Simulation summary

At the r2SCAN level, orthorhombic Ta16Cu9O48 [#69] (remark: the magnetic order is undecided) shows a largest atomic moment of 0.64 μB, a magnetisation of 0.10 T, a size of the spin polarisation at Fermi level of 100 % and a lead of parallel spins over the best other order of 2 meV per magnetic atom.
At the r2SCAN+rVV10 level, monoclinic Ru3S5F2 [#4] shows a largest atomic moment of 1.07 μB, a magnetisation of 0.00 T, a size of the spin polarisation at Fermi level of 0.00 % and a lead of parallel spins over the best other order of -13 meV per magnetic atom.
According to r2SCAN, L21 SnHfCo2 has a largest atomic moment of 1.23 μB, a magnetisation of 0.39 T, a size of the spin polarisation at Fermi level of 100 % and a lead of parallel spins over the best other order of 126 meV per magnetic atom. In experiments on it, the saturation moment per atom is 0.3925 μB.
According to r2SCAN+rVV10, monoclinic NiPS3 (nickel phosphorus trisulfide) [#12] has a largest atomic moment of 1.39 μB, a magnetisation of 0.00 T and a lead of parallel spins over the best other order of -54 meV per magnetic atom. When it is measured, the ordered moment is 1.05 μB (monoclinic layered honeycomb, for Ni, quoted from earlier experiment).
According to r2SCAN, monoclinic Cu4BaO5 [#12] has a largest atomic moment of 0.61 μB, a magnetisation of 0.00 T, a size of the spin polarisation at Fermi level of 0.00 % and a lead of parallel spins over the best other order of -40.6 meV per magnetic atom.
At the r2SCAN level, orthorhombic Ni2CoB [#62] shows a largest atomic moment of 1.51 μB, a magnetisation of 0.61 T, a size of the spin polarisation at Fermi level of 38 % and a lead of parallel spins over the best other order of 14 meV per magnetic atom.
At the r2SCAN+U level, rhombohedral CrPtZnO3 [#166] (remark: the magnetic order is undecided) shows a largest atomic moment of 2.49 μB, a magnetisation of 0.50 T, a size of the spin polarisation at Fermi level of 2 % and a lead of parallel spins over the best other order of 0.0 meV per magnetic atom.
At the r2SCAN level, rhombohedral Ru2Ba3O9 [#166] shows a largest atomic moment of 0.88 μB, a magnetisation of 0.00 T and a size of the spin polarisation at Fermi level of 0.00 %.